First-principles data

Mg2Er on GaN(000-1) by r²SCAN with HSE06 band edges (remark: this method failed its lab check; 4f levels left out) → n-type SBH 0.17 eV, p-type SBH 2.98 eV
HRhS2, substitutional As impurity at the S site (4-fold site) in a sheet, 1 in 16 by HSE06 → computed width of the largest electronic gap close to EF 0.907 eV, computed energy of the lowest unoccupied state relative to the highest occupied state 0.000 eV
aluminum phosphate (AlPO4) in I-4, no. 82 by r2SCAN → C16 -3.0 GPa
Sr3Ga2SnSi in Imm2 by HSE06 (remark: without LO-TO splitting) → top zone-centre optical mode 274 1/cm
Ba6PdPtAg2 in P21/c by r2SCAN → plasma energy ħω_p 1.57 eV, square root of the mean-square Fermi velocity 2.51 ×10⁵ m/s, ρ·λ 53.8 ×10⁻¹⁶ Ω m², lowest plasma frequency ωp 1.43 eV, largest principal value of ωp 1.77 eV, figure of merit ρλ along the optimal transport axis 42.2 ×10⁻¹⁶ Ω m²
Ag8Al8SeS15 in C2 by r2SCAN → density 3.98 g/cc, E_hull (compound itself excluded from the hull) 1 meV per atom, E_coh per atom 3.98 eV atom⁻¹
Sr2Ni2Si (strontium nickel silicide) in R-3m, no. 166 by r²SCAN+rVV10 → mean atoms-in-molecules (AIM) charge on Ni -0.73 e, mean atoms-in-molecules (AIM) charge on Si -0.22 e
Mg2Ga2Se5 (magnesium gallium selenide) in P-3m1, no. 164, electron carriers by HSE06 + spin-orbit coupling → maximum S²σ/τ at 300 K 1.7 ×10¹⁰ W/(m K² s), maximum S²σ/τ at 600 K 4.6 ×10¹⁰ W/(m K² s), maximum S²σ/τ at 900 K 8.7 ×10¹⁰ W/(m K² s)
BaLa2Ta2N6 (barium lanthanum tantalum nitride) in I4/mmm, no. 139 by r2SCAN → plasma energy ħω_p 0.27 eV, square root of the mean-square Fermi velocity 1.30 ×10⁵ m/s, ρ·λ 985 ×10⁻¹⁶ Ω m², lowest plasma frequency ωp 0.02 eV, largest principal value of ωp 0.33 eV, figure of merit ρλ along the optimal transport axis 658 ×10⁻¹⁶ Ω m²
Bi7Nb3O18 (bismuth niobium oxide) in P1, no. 1, substitutional Sn impurity at the Bi site, site 1a at 0.91 0.71 0.41, in the growth that favours it most by r²SCAN with HSE06 band edges → ΔEf(q = 0) with the Fermi energy at the VBM 2.04 eV, ΔEf(q = -1) with the Fermi energy at the VBM 3.42 eV
VPd3 in Fmmm, +2% biaxial strain in the (001) plane, other dimensions held by PBEsol → computed energy gap 0.00 eV
Mo5Ge3 (molybdenum germanide) in I4/mcm, no. 140, at 300 K by r2SCAN → median heat-carrier MFP 27 nm, median heat-carrier speed 2.9 km/s, median lifetime of the phonons responsible for heat conduction 8.8 ps
amorphous germanium-antimony-selenium (15 at.% Ge, 18 at.% Sb and 67 at.% Se) by r²SCAN+rVV10 (remark: a learned potential made the glass) → density 4.63 g/cc
CuZnSiPSe2 in I-42d, no. 122 by r²SCAN+rVV10 → bulk modulus 81 GPa
Eu-Zn compound EuZn11 in I41/amd, no. 141 by r2SCAN → resistivity–mean free path product along the worst axis 30.1 ×10⁻¹⁶ Ω m²
Sr-Cu-Ag compound Sr2CuAg in P4/mmm, no. 123 by HSE06 → wavenumber of the lowest-lying optical phonon at the Brillouin zone centre (negative if imaginary) 59.73 1/cm
V-Mo-Ru compound V4MoRu in P4/mmm, no. 123 by r2SCAN → Fermi-level DOS projected onto V 3d orbitals (per eV per V atom) 0.46, Fermi-level DOS projected onto Mo 4d orbitals (per eV per Mo atom) 0.25, Fermi-level DOS projected onto Ru 4d orbitals (per eV per Ru atom) 0.17
CsCuZnF6 (cesium copper zinc fluoride) in P312, no. 149 by r2SCAN → computed energy gap 1.91 eV
Ta-Co compound TaCo in Pm-3m, no. 221, on the lattice of VCo by WC+SOC → net magnetization 0.00 μB per atom
Ge4Bi3InTe10 in Pm, no. 6, neutral Bi monovacancy (site 3 of 3), 36-atom cell, from the pure elements by rMS-RPBEl (remark: doubtful: it includes the strain energy of another functional's geometry) → formation enthalpy 0.61 eV
boron phosphate (BPO4) in P42/m, no. 84 by r²SCAN+rVV10 → mean atomic volume 10.3 Å³ per atom; vs measured: BPO4 (P3121): volume 9.48 Å³/atom (diffraction)
InSb2Se4Br in C2/m, no. 12 by r²SCAN+rVV10 → cell parameter a 20.929 Å, cell parameter along the b axis 4.005 Å, c-axis lattice parameter 12.056 Å, angle between the a and c axes 118.65 deg; vs measured: a = 20.772, b = 4.002, c = 11.939 Å (293 K, X-ray diffraction, on the paper's own axes)
NiCr2Ti3(PO4)6 in P1, no. 1 by r²SCAN+U → net magnetization 0.28 μB per atom
Co-Rh-Ir compound Co4RhIr in F-43m, no. 216 by r2SCAN → plasma energy ħω_p 5.48 eV, square root of the mean-square Fermi velocity 4.87 ×10⁵ m/s, ρ·λ 9.60 ×10⁻¹⁶ Ω m², degree of transport spin polarisation 39 %